First-principles data

[PBEsol] Au: D(E) averaged from about 0.2 eV below to about 0.2 eV above E_F = 0.284 states/eV per atom, mean magnitude of the group velocity on the Fermi surface = 13.38 10⁵ m/s, shear modulus (VRH average) = 23.78 GPa, E_VRH = 68.25 GPa, C11 = 193.0 GPa, C12 = 166.5 GPa; vs lab value: shear modulus = 27 GPa (polycrystal, pure, annealed), Young's modulus = 78 GPa (293 K), C11 = 192.44 GPa (single crystal, 296.5 K), C12 = 162.98 GPa (single crystal, 296.5 K)
[r2SCAN] tetragonal zirconium technetium hydride Zr2TcH6 (space group I4/mmm, tetragonal): density ρ = 6.42 g/cm3, cohesive energy = 3.93 eV/atom, DOS(E_F) = 0.233 per eV per atom
[r2SCAN] cubic Rb2SeCl6 (space group Fm-3m, cubic): ion-clamped dielectric constant (r²SCAN) = 3.51
[PBEsol] monoclinic cesium potassium lanthanum oxide CsKLa2O4 (space group Pm, monoclinic): magnetization M = 0.00 μ_B/atom
[r²SCAN+rVV10] NaBiTe2 (space group R-3m): density ρ = 6.26 g/cm3, formation energy with respect to competing phases = -63 meV/atom, cohesive energy = 2.80 eV/atom
[r²SCAN+rVV10] rhombohedral IrTeBr (space group R-3, rhombohedral), ISPIN = 1: formation energy from the elements = -0.29 eV/atom
[r2SCAN] tetragonal potassium lutetium lead fluoride K2Lu2Pb2F (space group I4/mmm, tetragonal): density ρ = 6.56 g/cm3, cohesive energy = 3.47 eV/atom, DOS(E_F) = 0.29 per eV per atom
[SCAN] cubic cesium cadmium hydride CsCdH3 (space group Pm-3m, cubic): D(E) averaged from about 0.2 eV below to about 0.2 eV above E_F = 0.058 states/eV per atom
[PBE] cubic Laves phase LaAl2 (space group Fd-3m): D(E) averaged from about 0.2 eV below to about 0.2 eV above E_F = 0.632 states/eV per atom
[r²SCAN+D4] monoclinic Hg5O4I2 (space group C2/m, monoclinic): formation energy from the elements = -0.32 eV/atom
[r²SCAN+D3(BJ)] monoclinic BiSb3Se4Te2 (space group Pm, monoclinic), free-standing 2D crystal, 2-layer-thick film: energy of cleavage = 0.33 J/m2
[r²SCAN with independent particles and HSE06's gap, at 589 nm] triclinic Ag2Mo2O7: birefringence Δn at 589 nm for a photon energy below the direct gap = 0.132, refractive index at 589 nm (for photon energies below the direct gap) = 2.50
[r²SCAN+rVV10] rhombohedral potassium lead chloride KPbCl5 (space group R32, rhombohedral): formation energy from the elements = -1.30 eV/atom
[r²SCAN with spin-orbit coupling] rhombohedral intermetallic NaPt2Bi3 (space group R3m, rhombohedral): Fermi-surface-averaged spin splitting in r²SCAN = 148 meV
[r²SCAN+rVV10] tetragonal TlInSi2Se6 (space group I4/mcm, tetragonal): magnetization M = 0.00 μ_B/atom
[phonons alone in PBEsol, at 300 K] tetragonal intermetallic BaMgSn (space group P4/nmm, tetragonal): electron MFP at 300 K = 19.1 nm
[PBE] hexagonal diamond Si, (10-10) plane strained biaxially by -3%: average volume per atom = 19.6 Å³ per atom; vs lab value: unstrained Si (Fd-3m): volume = 20.02 Å³/atom (300 K, diffraction)
[r²SCAN+rVV10] trigonal InSb2Se4Br (space group P3m1, trigonal): magnetization M = 0.00 μ_B/atom
[r2SCAN] monoclinic platinum iridium fluoride PtIrF8 (space group C2, monoclinic): max. atomic moment = 0.43 μB, saturation magnetic polarisation J_s = 0.09 T, E(lowest non-FM order) − E(FM) = 0.0 meV per magnetic atom
[VASP (PBEsol)] cubic BN, doped with 10^19.4 cm⁻³ Be, grown at 1000 °C with anion share 1: acceptor ionization energy = 0.174 eV
[revTPSS] MgZnSe2 (space group P3m1), -1% biaxial strain in the (0001) plane: average volume per atom = 24.2 Å³ per atom
[an optimally tuned hybrid (PBE-based)] orthorhombic LuOBr (space group Pmmn, orthorhombic): tuned short-range Fock exchange fraction α = 46.9 %, spatial spread of the Wannier orbital on which the hybrid functional is tuned = 1.71 Å²
[DD-r²SCANH with spin-orbit coupling] orthorhombic Hg2AlPSe2 (space group Imm2, orthorhombic): calculated E_g = 1.13 eV
[an independent-particle absorption spectrum (r²SCAN, shifted to HSE06's gap)] orthorhombic rubidium copper oxide RbCuO (space group Cmcm, orthorhombic): high-frequency dielectric constant ε_∞ in the independent-particle approximation = 3.44, Δn(ω→0) in the IPA = 0.335, static refractive index in the independent-particle approximation = 1.86, calculated absorption onset relative to the band gap = 0.07 eV